Crystal, Space group, System, Method, Result, observed
CuAl2-type Ta2Ni, -, -, PET-OMAD-S (machine-learned potential), lowest zone-center optical phonon frequency (negative if imaginary) 96.09 cm^-1; isotropically averaged linear thermal expansion coefficient (TEC) at 300 K 8.046 10⁻⁶/K; CTE perpendicular to c at 300 K 8.700 10⁻⁶/K; linear expansion coefficient α_∥c at 300 K 6.739 10⁻⁶/K; average Grüneisen parameter at 300 K 1.868; isobaric heat capacity at 300 K 72.27 J/(mol K), -
Al1 Nb1 O4, "I41md, tetragonal", -, r²SCAN, lowest zone-center optical phonon frequency (negative if imaginary) 77.75 cm^-1; isotropically averaged linear thermal expansion coefficient (TEC) at 300 K 6.650 10⁻⁶/K; CTE perpendicular to c at 300 K 6.909 10⁻⁶/K; linear expansion coefficient α_∥c at 300 K 6.131 10⁻⁶/K; average Grüneisen parameter at 300 K 1.590; isobaric heat capacity at 300 K 107.22 J/(mol K), "Al1 Nb1 O4 (C2/m): heat capacity = 98.88 J/(mol K) (polycrystal, 273 K, DSC)"
Al1 B1 N2, "Pmc21, orthorhombic", -, PBEsol, lowest zone-center optical phonon frequency (negative if imaginary) 251.3 cm^-1; isotropically averaged linear thermal expansion coefficient (TEC) at 300 K 3.256 10⁻⁶/K; average Grüneisen parameter at 300 K 0.983; isobaric heat capacity at 300 K 51.36 J/(mol K); S(298.15 K) 30.480 J/(mol K), -
Ba1 S1, "P63/mmc, hexagonal", -, PBEsol, lowest zone-center optical phonon frequency (negative if imaginary) 81.06 cm^-1; isotropically averaged linear thermal expansion coefficient (TEC) at 300 K 13.88 10⁻⁶/K; CTE perpendicular to c at 300 K 14.07 10⁻⁶/K; linear expansion coefficient α_∥c at 300 K 13.51 10⁻⁶/K; average Grüneisen parameter at 300 K 1.447; isobaric heat capacity at 300 K 48.80 J/(mol K), "Ba1 S1 (Fm-3m): heat capacity = 49.38 J/(mol K) (295 K, low-temperature calorimetry); Ba1 S1 (cubic, Fm-3m): linear thermal expansion coefficient = 12 10⁻⁶/K (298 to 1273 K)"
Al1 Ga2 P2 Sb1, "Cm, monoclinic", -, r²SCAN, lowest zone-center optical phonon frequency (negative if imaginary) 80.40 cm^-1; isotropically averaged linear thermal expansion coefficient (TEC) at 300 K 4.773 10⁻⁶/K; average Grüneisen parameter at 300 K 0.669; isobaric heat capacity at 300 K 133.02 J/(mol K); S(298.15 K) 168.96 J/(mol K), -
Pd1 Si1, "P4/nmm, tetragonal", -, r²SCAN, lowest zone-center optical phonon frequency (negative if imaginary) 133.3 cm^-1; isotropically averaged linear thermal expansion coefficient (TEC) at 300 K 11.83 10⁻⁶/K; CTE perpendicular to c at 300 K 11.82 10⁻⁶/K; linear expansion coefficient α_∥c at 300 K 11.86 10⁻⁶/K; average Grüneisen parameter at 300 K 2.127; isobaric heat capacity at 300 K 47.08 J/(mol K), Pd1 Si1 (Pnma): linear thermal expansion coefficient = 16 10⁻⁶/K
chalcopyrite CuGaSe2, -, P = 0.5 GPa, r²SCAN, lowest zone-center optical phonon frequency (negative if imaginary) 62.84 cm^-1; isotropically averaged linear thermal expansion coefficient (TEC) at 300 K 8.412 10⁻⁶/K; average Grüneisen parameter at 300 K 0.994; isobaric heat capacity at 300 K 95.08 J/(mol K); S(298.15 K) 143.76 J/(mol K), "CuGaSe2 (chalcopyrite, I-42d) at ambient pressure: linear thermal expansion coefficient = 5 10⁻⁶/K (along c)"
LiNi2P2, I4/mmm, -, PET-OMAD-S (machine-learned potential), lowest zone-center optical phonon frequency (negative if imaginary) 155.8 cm^-1; isotropically averaged linear thermal expansion coefficient (TEC) at 300 K 13.12 10⁻⁶/K; average Grüneisen parameter at 300 K 1.710; isobaric heat capacity at 300 K 111.65 J/(mol K); S(298.15 K) 124.30 J/(mol K), -
C2 Ga4 S1 Se1, "I-4, tetragonal", -, r²SCAN, lowest zone-center optical phonon frequency (negative if imaginary) 110.3 cm^-1; isotropically averaged linear thermal expansion coefficient (TEC) at 300 K 5.936 10⁻⁶/K; average Grüneisen parameter at 300 K 0.958; isobaric heat capacity at 300 K 162.72 J/(mol K); S(298.15 K) 187.68 J/(mol K), -
Al2 In1 N4 Sc1, "P2/m, monoclinic", -, r²SCAN, lowest zone-center optical phonon frequency (negative if imaginary) 156.1 cm^-1; isotropically averaged linear thermal expansion coefficient (TEC) at 300 K 8.149 10⁻⁶/K; average Grüneisen parameter at 300 K 1.882; isobaric heat capacity at 300 K 148.48 J/(mol K); S(298.15 K) 120.24 J/(mol K), -
In2 S1 Se1, "R3m, rhombohedral", -, PET-OMAD-S (machine-learned potential), lowest zone-center optical phonon frequency (negative if imaginary) 53.46 cm^-1; isotropically averaged linear thermal expansion coefficient (TEC) at 300 K 15.39 10⁻⁶/K; average Grüneisen parameter at 300 K 1.213; isobaric heat capacity at 300 K 98.16 J/(mol K); S(298.15 K) 172.60 J/(mol K), -
Cd2 Hg1 S2 Te1, "P3m1, trigonal", -, PBEsol, lowest zone-center optical phonon frequency (negative if imaginary) 20.20 cm^-1; isotropically averaged linear thermal expansion coefficient (TEC) at 300 K 3.831 10⁻⁶/K; average Grüneisen parameter at 300 K 0.422; isobaric heat capacity at 300 K 142.62 J/(mol K); S(298.15 K) 257.28 J/(mol K), -